With r2SCAN meta-GGA, we obtain for CuS₄ScZr (Imma, No. 74) an energy above hull of 0.0 meV/atom, a cohesive energy of 5.29 eV/atom and a density of 3.85 g/cm³.
With r²SCAN+rVV10, we obtain for Dy₂SbTe₆Tl₃ (C2/m, No. 12) (remark: 4f levels left out) an energy above hull of 6 meV/atom, a density of 7.46 g/cm³ and a formation energy with spin-orbit coupling of -0.863 eV/atom.
With r2SCAN meta-GGA, we obtain for ClK₄O₁₂ (Im3̄, No. 204) an energy above hull of 51 meV/atom, a cohesive energy of 3.00 eV/atom and a density of 2.18 g/cm³.
With r²SCAN+rVV10, we obtain for BiBr₆Li₃ (C2, No. 5) an energy above hull of 5 meV/atom, a cohesive energy of 2.99 eV/atom, a density of 4.50 g/cm³ and a formation energy with spin-orbit coupling of -1.322 eV/atom.
With r²SCAN+rVV10, we obtain for Cl₇CsPu₂ (Cmmm, No. 65) an energy above hull of 31 meV/atom, a cohesive energy of 4.20 eV/atom, a density of 4.42 g/cm³ and a formation energy with spin-orbit coupling of -2.443 eV/atom. Experimentally, Cl7CsPu2 (phase not stated) has a formation enthalpy of -2399.4 kJ/mol (single crystal, 298.15 K, derived from reaction data).
With r²SCAN+rVV10, we obtain for Bi₂Ca₂ORa₂ (I4/mmm, No. 139) an energy above hull of 0.0 meV/atom, a cohesive energy of 3.96 eV/atom, a density of 7.03 g/cm³ and a formation energy with spin-orbit coupling of -1.704 eV/atom.
With r2SCAN meta-GGA, we obtain for ErMo₂O₉Sb (C2/c, No. 15) (remark: 4f levels left out) an energy above hull of 0.0 meV/atom, a density of 5.22 g/cm³ and a formation energy with spin-orbit coupling of -2.392 eV/atom.
Calculations on AsCaMgSbSr (Cmc2₁, No. 36) with r²SCAN+rVV10 yield an energy above hull of 74 meV/atom, a cohesive energy of 3.49 eV/atom, a density of 3.95 g/cm³ and a formation energy with spin-orbit coupling of -1.129 eV/atom.
Calculations on HgMgP₄Si₂ (I4̄, No. 82) with r2SCAN meta-GGA yield an energy above hull of 0.0 meV/atom, a cohesive energy of 3.46 eV/atom, a density of 4.01 g/cm³ and a formation energy with spin-orbit coupling of -0.339 eV/atom.
With r²SCAN+rVV10, we obtain for Br₆HgOs (C2/c, No. 15) an energy above hull of 26 meV/atom, a cohesive energy of 2.59 eV/atom, a density of 5.94 g/cm³ and a formation energy with spin-orbit coupling of -0.314 eV/atom.
Calculations on K2UO4 (I4/mmm) with r2SCAN meta-GGA yield an energy above hull of 0.0 meV/atom, a cohesive energy of 5.50 eV/atom, a density of 5.08 g/cm³ and a formation energy with spin-orbit coupling of -2.885 eV/atom. Measurements on K2UO4 (I4/mmm) find a formation enthalpy of -1920 kJ/mol (298.15 K, solution calorimetry).
Calculations on MnSnVF6 (P-31c) with r²SCAN+U yield an energy above hull of 84 meV/atom, a density of 4.20 g/cm³ and a formation energy with spin-orbit coupling of -2.718 eV/atom.
With r²SCAN+U, we obtain for O₇Si₂VZr (C2, No. 5) an energy above hull of 53 meV/atom and a density of 3.99 g/cm³.
With r²SCAN+rVV10, we obtain for RbBeAs (C2/m) an energy above hull of 0.0 meV/atom, a cohesive energy of 3.15 eV/atom and a density of 3.61 g/cm³.
Calculations on FeMg₃O₈Si₂ (P2₁/c, No. 14) with r²SCAN+U yield an energy above hull of 2 meV/atom and a density of 3.53 g/cm³.
With r²SCAN+U, we obtain for Rb4CaMn3F12 (Im-3m) an energy above hull of 2 meV/atom and a density of 4.06 g/cm³.